Simulation summary

Within r2SCAN, lanthanum oxytelluride (La2O2Te) [P63/mmc, no. 194] is found to have a bulk modulus of 86 GPa.
Cs2SrF4 [I4/mmm] was studied in PBEsol, where its bulk modulus equals 33 GPa.
YScO3 [Ibca] was studied in r2SCAN, where its depth of the self-trapped hole's level equals 1.74 eV and its hole self-trapping energy equals 0.61 eV.
Ni6CuZn [P-6m2, no. 187] was studied in r2SCAN, where its field gradient Vzz (Cu) equals -1.12 ×10²¹ V/m², its field gradient's asymmetry (Cu) equals 0.00, its quadrupole coupling size (Cu) equals 5.93 MHz, its highest NQR line (Cu) equals 2.97 MHz, its field gradient Vzz (Zn) equals 0.04 ×10²¹ V/m² and its field gradient's asymmetry (Zn) equals 0.00.
ThSi2-type yttrium disilicide(103) [I41/amd, no. 141] was studied in r2SCAN, where its surface energy equals 0.67 J/m2.
In experiments on ZrO2 (P21/c), a = 5.151, b = 5.212, c = 5.317 Å (high-resolution neutron powder diffraction, on the paper's own axes). In experiments on unstrained ZrO2 (α, monoclinic, P21/c), the density is 5.68 g/cm³ (293 K). Within r2SCAN, baddeleyite (zirconium oxide) (-2.4% uniaxial strain along [010]) is found to have a lattice constant a of 5.202 Å, a lattice constant b of 5.100 Å, a lattice constant c of 5.396 Å, a density of 5.800 g/cm³, a mean distance to the nearest neighbour of 2.072 Å and a shortest distance from Zr to its first shell of neighbours of 2.036 Å.
Sc2Co2Ge [C2/c, no. 15] was studied in r2SCAN, where its Neel temperature equals 280 K, its mean field temperature equals 587 K and its Curie Weiss temperature equals 265 K.
Y2Rh5Ge2Bi [P4/mbm, no. 127] was studied in r2SCAN, where its states at the Fermi level per eV per atom of its element (Y 4d) equals 0.49, its states at the Fermi level per eV per atom of its element (Rh 4d) equals 0.66, its states at the Fermi level per eV per atom of its element (Ge 4s) equals 0.058, its states at the Fermi level per eV per atom of its element (Ge 4p) equals 0.23, its states at the Fermi level per eV per atom of its element (Bi 6s) equals 0.14 and its states at the Fermi level per eV per atom of its element (Bi 6p) equals 0.44.
MnInF3 [Ama2, no. 40] was studied in r2SCAN+U, where its mean spins with what they induce (Mn) equals 5 μB.
BaSrAg2As2 [P-3m1] was studied in HSE06 + spin-orbit coupling, where its undoped carriers of each sign (300 K) equals 5e+13 per cm³, its undoped carriers of each sign (600 K) equals 7e+16 per cm³ and its undoped carriers of each sign (900 K) equals 1.2e+18 per cm³.
NaUO(PO4) [C2/c, no. 15] was studied in r2SCAN+U, where its net moment equals 0.00 μB/atom.
Within r2SCAN, Ni2GaO4 [Pmma, no. 51] is found to have a computed band gap of 0.14 eV.
In experiments on AgI (P63mc), the band gap is 2.8 eV. beta-AgI [P63mc] (on the r2SCAN+rVV10 structure) was studied in DD-r2SCANH with spin-orbit coupling, where its computed least direct gap equals 2.98 eV.
Within r2SCAN+rVV10, K3PuBr7 [Cm, no. 8] is found to have a net moment of 0.36 μB/atom.
Within r2SCAN, largely disordered BeTa in contact with a-ZrO2 (remark: a learned potential made the glass; this method failed its lab check) is found to have an effective work function of 3.651 eV.
Mn3Co4Al [I4/mmm] was studied in r2SCAN, where its energy of formation equals -0.23 eV/atom.
Within HSE06, BaIn3Bi2 [C2/m, no. 12] (remark: doubtful: it includes the strain energy of another functional's geometry) is found to have an energy of formation of -0.36 eV/atom.
Al2Ti3Si2O13 [P312, no. 149] (temperature: 300) was studied in Boltzmann equation in r2SCAN, where its mean lattice thermal conductivity in r2SCAN at 300 K equals 8 W/(m K), its lattice thermal conductivity in its worst direction at 300 K by the Boltzmann equation in r2SCAN equals 6.55 W/(m K), its ratio of the best direction's lattice thermal conductivity to the worst's at 300 K by the Boltzmann equation in r2SCAN equals 1.34, its mean width of the phonons, as a share of their frequency, at 300 K by the Boltzmann equation in r2SCAN equals 2.10 % and its share of the lattice thermal conductivity that is tunnelling between modes at 300 K by the Boltzmann equation in r2SCAN equals 8.00 %.
An ultrathin sheet of Te2As2S [R-3m, no. 166] (3 layers) was studied in rVV10, where its surface electron affinity equals 4.44 eV.
Within PBEsol, BNbO4 [F-43m, no. 216] (-1% biaxial strain in the (001) plane) (remark: without LO-TO splitting) is found to have a top optical phonon of 1126 cm-1.
Within r2SCAN, V3Te4 [C2/m, no. 12] is found to have a log moment slope with log volume of 0.18 and a hydrostatic bulk modulus of 56.1 GPa.
Within r2SCAN, FeAl5(110) [I4/mcm, no. 140] is found to have a surface energy of 1.25 J/m2.
Mn2Pd3Pt4 [C2/m, no. 12] was studied in r2SCAN, where its elastic constant (C46) equals 5.2 GPa.
Ba16Nb5N19 [P-1, no. 2] was studied in r2SCAN, where its energy of formation equals -1.12 eV/atom.
RuOF3 [P212121, no. 19] was studied in r2SCAN and HSE06, where its elastic constant (C44) equals 44.5 GPa, its elastic constant (C55) equals 54.6 GPa and its elastic constant (C66) equals 35.2 GPa.
Within r2SCAN+rVV10, In3SbS2 [Pmn21] is found to have a states at Fermi level with spin-orbit coupling of 0.31 per eV per atom.
Within r2SCAN, Y2Fe2Ni15 [R-3m, no. 166] is found to have an energy of formation of -0.19 eV/atom.
Sr2AcPaO6 [P21/c, no. 14] was studied in r2SCAN, where its energy above hull equals 21 meV/atom, its cohesive energy equals 6.60 eV/atom, its density equals 7.07 g/cm³ and its formation energy with spin-orbit coupling equals -3.554 eV/atom.
Within r2SCAN, MgIrPtZn [F-43m, no. 216] is found to have a mean Bader charge (Mg) of 1.63 e, a mean Bader charge (Ir) of -1.09 e, a mean Bader charge (Pt) of -1.12 e and a mean Bader charge (Zn) of 0.58 e.
A self-trapped hole (STH) in LaTa3O9 [Pnma, no. 62] was studied in r2SCAN, where its trapping energy equals 0.54 eV, its level above valence band equals 1.60 eV and its distortion energy equals 1.06 eV.
Within HSE06, RbErZnTe3 [Cmcm, no. 63] (remark: 4f levels left out) is found to have a computed band gap of 2.08 eV.
Within r2SCAN, monoclinic potassium gadolinium double tungstate is found to have an electrons per atom (filled shells, W 5d) of 3.1, a band centre from the valence band top (filled shells, W 5d) of -3.98 eV, an electrons per atom (filled shells, O 2p) of 4.8 and a band centre from the valence band top (filled shells, O 2p) of -2.23 eV.